{"formula": "Al2UO6", "sg": "#162", "xc": "r²SCAN, from the elastic constants", "compressional wave speed in the polycrystal [km s⁻¹]": 7.33, "vt (polycrystal) [km s⁻¹]": 3.96, "Debye temperature (TD) derived from the elastic tensor [K]": 598}
{"formula": "VCoGa8", "sg": "#221", "xc": "r²SCAN, from the elastic constants", "compressional wave speed in the polycrystal [km s⁻¹]": 5.41, "vt (polycrystal) [km s⁻¹]": 3.21, "Debye temperature (TD) derived from the elastic tensor [K]": 408}
{"formula": "LaPtAu", "sg": "#12", "xc": "PBE, from the elastic constants", "compressional wave speed in the polycrystal [km s⁻¹]": 3.11, "vt (polycrystal) [km s⁻¹]": 1.27, "Debye temperature (TD) derived from the elastic tensor [K]": 150}
{"formula": "cubic CdSe", "sg": "#216", "experiment": "CdSe (P63mc): longitudinal speed of sound 3.68 km/s (polycrystal, 295 K, ultrasonic pulse-echo), transverse speed of sound 1.59 km/s, Debye temperature 180 K", "xc": "r²SCAN+rVV10, from the elastic constants", "compressional wave speed in the polycrystal [km s⁻¹]": 3.62, "vt (polycrystal) [km s⁻¹]": 1.61, "Debye temperature (TD) derived from the elastic tensor [K]": 175}
{"formula": "LiFe3NiP12", "sg": "#148", "xc": "r²SCAN, from the elastic constants", "compressional wave speed in the polycrystal [km s⁻¹]": 8.34, "vt (polycrystal) [km s⁻¹]": 5.08, "Debye temperature (TD) derived from the elastic tensor [K]": 698}
{"formula": "Cs2BiIO6", "sg": "#225", "xc": "r²SCAN+rVV10, from the elastic constants", "compressional wave speed in the polycrystal [km s⁻¹]": 5.05, "vt (polycrystal) [km s⁻¹]": 2.76, "Debye temperature (TD) derived from the elastic tensor [K]": 365}
{"formula": "CsNbMoN4", "sg": "P63", "xc": "r²SCAN, from the elastic constants", "compressional wave speed in the polycrystal [km s⁻¹]": 4.18, "vt (polycrystal) [km s⁻¹]": 2.54, "Debye temperature (TD) derived from the elastic tensor [K]": 300}
{"formula": "Li8Ca3MgF16", "sg": "#129", "xc": "r²SCAN, from the elastic constants", "compressional wave speed in the polycrystal [km s⁻¹]": 6.76, "vt (polycrystal) [km s⁻¹]": 3.88, "Debye temperature (TD) derived from the elastic tensor [K]": 588}